Computed values

crystal & symmetry & system & functional & remark & result & lab value \\
\hline
Gd1 Sc1 Zn4 & P6/mmm & 155Gd Mössbauer spectrum & r²SCAN & - & Gd isomer shift relative to the SmPd$_{3}$ source 0.44 mm/s; signed quadrupole coupling constant (QCC) of Gd -5.19 mm/s; electric field gradient V$_{zz}$ at Gd -11.8 ×10²¹ V/m²; η$_{Q}$(Gd) 0.00 & - \\
I6 K2 O18 Ti1 & R$\bar{3}$ & - & r²SCAN & - & clamped-ion dielectric permittivity ε(∞) 4.18; ε$_{ionic}$ 15.3; RI 2.04; linear birefringence 0.040; sub-bandgap reflectance 0.118; electronic part of the polarisability (α$_{el}$) 51.4 Å³ per formula unit & - \\
Ba1 Ge3 Se4 & Pm & - & r2SCAN+rVV10 shifted to the HSE06 gap & - & calculated onset energy in excess of the band gap E$_{g}$ 0.09 eV; lowest photon energy with direct absorption coefficient α$_{dir}$ ≥ 10 μm⁻¹ 1.85 eV; direct-transition absorption coefficient α(589 nm) 13 per μm; ideal PCE at 0.5 μm absorber thickness (direct transitions only) 29.3 % & - \\
Ba1 Ga2 Mg1 Zn2 & P$\bar{3}$m1 & - & r²SCAN & - & cell volume per atom 22.1 Å³ per atom & - \\
C$_{13}$H$_{9}$AuCl$_{3}$N & P$\bar{1}$ & - & r2SCAN+rVV10 & - & hull distance 206 meV/atom; energy of cohesion 5.04 eV per atom; mass density 2.49 g/cm^3; ΔE$_{f}$ with SOC -0.084 eV per atom & - \\
Co1 Pt1 Zn1 Zr1 & I$\bar{4}$m2 & - & PET-OMat-S (machine-learned potential) & - & polycrystalline shear modulus in the Voigt-Reuss-Hill approximation 31.52 GPa; polycrystalline Young's modulus (Hill) 88.60 GPa; Poisson's ratio (Hill) 0.405; longitudinal wave speed c$_{L}$ in a polycrystal 4.250 km s⁻¹; isotropic aggregate V$_{S}$ 1.696 km s⁻¹; Debye temperature derived from elastic moduli 229.2 K & - \\
Dy1 P5 & P2$_{1}$/m & - & r²SCAN & - & bulk modulus K 71 GPa & - \\
Al1 Bi4 In3 & P$\bar{4}$3m & (331) face & r2SCAN+rVV10 & - & surface energy σ 0.54 J m-2 & - \\
α-PbO2-type MgF$_{2}$ & - & - & r²SCAN & - & hull distance 7 meV/atom; energy of cohesion 4.98 eV per atom; mass density 3.22 g/cm^3 & MgF2 (P42/mnm): cohesive energy = 352 kcal/mol; MgF2 (sellaite, rutile type, P42/mnm): density = 3.177 g/cm³ (291 K, X-ray diffraction) \\
Ba1 Cl8 Ge2 Mn1 & P$\bar{1}$ & - & r2SCAN+U+rVV10 & - & ΔE$_{f}$ -1.53 eV per atom & - \\
C-type CrP3O9 & Cc & - & r2SCAN+U & - & 3d-projected electron count per Cr site in the occupied bands 4.0; chromium 3d band centre (filled states only, valence band top at zero) -2.17 eV; 3p-projected electron count per P site in the occupied bands 1.1; phosphorus 3p band centre (filled states only, valence band top at zero) -6.48 eV; 2p-projected electron count per O site in the occupied bands 4.9; oxygen 2p band centre (filled states only, valence band top at zero) -3.83 eV & - \\
Co1 Pt2 Zn1 & P4/mmm & - & r²SCAN & metallic, and in good metals electrons carry most of the heat & ratio of bulk to shear moduli (K/G) 2.44; speed of longitudinal sound waves 4.59 km s⁻¹; transverse sound velocity 2.36 km s⁻¹; Debye sound velocity v$_{D}$ 2.65 km s⁻¹; Debye temperature θ$_{D}$ 329 K; κ$_{ph}$,min 0.90 W/m·K & - \\
orthorhombic BaF$_{2}$ & Pnma & - & r²SCAN & - & cell volume per atom 17.9 Å³ per atom & BaF2 (Fm-3m): volume = 19.86 Å³/atom (diffraction) \\
Ba1 Ga1 Ni2 & R$\bar{3}$m & - & r²SCAN & - & interband imaginary permittivity ε″ at 3 eV 8.8; interband imaginary permittivity ε″ at 5 eV 4.0 & - \\
B4 Hf1 Mn1 & Cmmm & - & r²SCAN & - & unsigned on-site spin magnetic moment (Mn, w/ SOC) 1.74 μ_B & - \\
Cr1 S2 & R3m & (0001) face, S termination above Cr & r2SCAN+rVV10 & - & average surface energy 0.19 J m-2; energy per unit area to cleave the crystal 23.8 meV/Å²; average isotropic surface stress (positive = tensile) 0.1 N/m & - \\
Fe1 Hg1 Np1 O6 & P4$_{2}$nm & - & r2SCAN+U & - & cell volume per atom 13.0 Å³ per atom & - \\
FeRh3Al2 & P4/mmm & +1.5% uniaxial strain along [100] & optPBE-vdW & - & DOS near E$_{F}$ (about ±0.2 eV) 0.566 states/eV per atom; spin polarization around the Fermi energy -65.93 %; largest atomic spin magnetic moment 3.134 μ_B; energy relative to the unstrained structure 1.609 meV/atom; σ (uniaxial, tension positive) 2.381 GPa & - \\
Ga1 Si2 Y5 & I4/mcm & - & r²SCAN & - & elastic stiffness C11 130 GPa; elastic stiffness C12 14.9 GPa; elastic stiffness C13 46.2 GPa; elastic stiffness C33 97.8 GPa; elastic stiffness C44 48.8 GPa; elastic stiffness C66 36.2 GPa & - \\
Cd2 Pb1 Se3 & P3m1 & - & HSE06 & - & ΔE$_{f}$ -0.62 eV per atom & - \\
Cu2 Hf1 Rh4 Zr5 & I4mm & biaxially strained by +4.5% in the (110) plane & r2SCAN+SOC & - & cell volume per atom 17.8 Å³ per atom & - \\
CdS(10$\bar{1}$0)/Er interface & - & - & r2SCAN with HSE06 band edges & this method failed a lab check: a barrier's change between two contacts on one III–V crystal; this method failed a lab check: a barrier's change between two nitrides or other such compounds on Si or Ge; 4f levels left out & n-type SBH -0.12 eV; p-type SBH 2.29 eV & - \\
La2Pt6GaSi & Pmmn & - & r²SCAN & - & 5d-projected local density of states at the Fermi level per eV per lanthanum atom 0.47; 4f-projected local density of states at the Fermi level per eV per lanthanum atom 0.053; 5d-projected local density of states at the Fermi level per eV per platinum atom 0.28; 4s-projected local density of states at the Fermi level per eV per gallium atom 0.070; 4p-projected local density of states at the Fermi level per eV per gallium atom 0.49; 3p-projected local density of states at the Fermi level per eV per silicon atom 0.44 & - \\
CuS$_{2}$(100) [Pa$\bar{3}$]/ZnSnSb$_{2}$(100) [I$\bar{4}$2d] & - & - & r2SCAN+rVV10 & this method failed a lab check: work of separation & W$_{sep}$ 0.40 J m-2 & - \\